Calculated properties

hybrid DFT (HSE06) gives C3 Ge3 Si4 [Cm, monoclinic] (+1% isotropic strain within the (100) plane) a volume of 14.4 A^3/atom. r2SCAN-L predicts that CaAg3Ga2 [Cmmm] (-1% biaxial strain in the (001) plane) has a volume of 19.5 A^3/atom. DFT (r2SCAN) predicts that scandium silicide (ScSi2) [Cmcm, orthorhombic] has a volume of 16.8 A^3/atom. Measurements on ScSi2 (P6/mmm) find a volume of 14.97 Å³/atom (diffraction). DFT (r2SCAN) gives erbium palladium phosphide (Er3Pd20P6) [Fm-3m, cubic] a volume of 15.5 A^3/atom. r2SCAN+U gives ZnMn2O4 [I41/amd] a volume of 10.8 A^3/atom. Experimentally, it has a volume of 10.80 Å³/atom (diffraction). DFT (r2SCAN) predicts that B1 YTe has a volume of 29.3 A^3/atom. In experiments on it, the volume is 28.30 Å³/atom (diffraction). DFT (LDA) predicts that magnesium cadmium zinc oxide (MgCdZn3O5) [Imm2, orthorhombic] has a volume of 12.1 A^3/atom. DFT (r2SCAN) predicts that Ca1 F2 N2 Ra3 [Cm, monoclinic] has a volume of 22.4 A^3/atom. DFT (r2SCAN) predicts that the Ba-Ir-Pt compound Ba8IrPt2 [C2/m, monoclinic] has a volume of 47.1 A^3/atom. DFT (r2SCAN) gives the Sr-Ta-Ni compound Sr3Ta3Ni4 [Cmcm, orthorhombic] a volume of 27.1 A^3/atom. r2SCAN+rVV10 predicts that manganese vanadium sulfide (Mn2VS4) [Imma, orthorhombic] has a volume of 18.5 A^3/atom. DFT (r2SCAN) gives the Sc-Ni-Zn compound Sc2NiZn3 [R-3m, rhombohedral] a volume of 15.7 A^3/atom. r2SCAN+U gives Mg2Cd5FeSn4O16 [C2] a volume of 13.1 A^3/atom. r2SCAN+rVV10 predicts that platinum phosphide (Pt3P7) [Pca21, orthorhombic] has a volume of 16.2 A^3/atom. PET-MAD-S 1.6 (machine-learned potential) predicts that zirconium lead carbide (Zr2PbC) [P63/mmc, hexagonal] has a volume of 18.7 A^3/atom. DFT (r2SCAN) gives Zr3Co2Si7 [P2/m] a volume of 14.8 A^3/atom. hybrid DFT (HSE06) gives Cd2SnSiP4 [I-42m] a volume of 23.2 A^3/atom. DFT (r2SCAN) predicts that the Ba-Mg-Ga-Sn compound Ba2MgGa3Sn4 [P-4m2, tetragonal] has a volume of 27.9 A^3/atom. vdW-DF-cx gives the Rh-Ir compound Rh7Ir2 [P-31m, trigonal] a volume of 13.7 A^3/atom. r2SCAN+rVV10 predicts that C7H8O3 [P21/c, monoclinic] has a volume of 8.3 A^3/atom. PET-OMat-S (machine-learned potential) gives the Au-In-Sn compound Au2In4Sn [I4mm, tetragonal] a volume of 24.6 A^3/atom. DFT (PBEsol) gives Al4 N2 P1 Sb1 [Pm, monoclinic] (uniaxially strained by +1.5% along [001]) a volume of 16.2 A^3/atom. revPBE+D3 predicts that C14 Laves phase NbFe2 [P63/mmc] has a volume of 12.4 A^3/atom. DFT (r2SCAN) predicts that the Ba-Ag-Au-In compound Ba2AgAu3In4 [P-4m2, tetragonal] has a volume of 26.4 A^3/atom.